NiBi3 (P21/m, #11); r²SCAN+rVV10; volume: 26.1 Å³/atom
orthorhombic terbium manganite; PBE; volume: 11.6 Å³/atom; vs lab value: volume 11.49 Å³/atom (diffraction)
Cs16Ag7Bi8RhCl48 (Fm-3m, #225); HSEsol; volume: 30.6 Å³/atom
InCuO (Cmme, #67), 2.5 GPa; r²SCAN; volume: 16.3 Å³/atom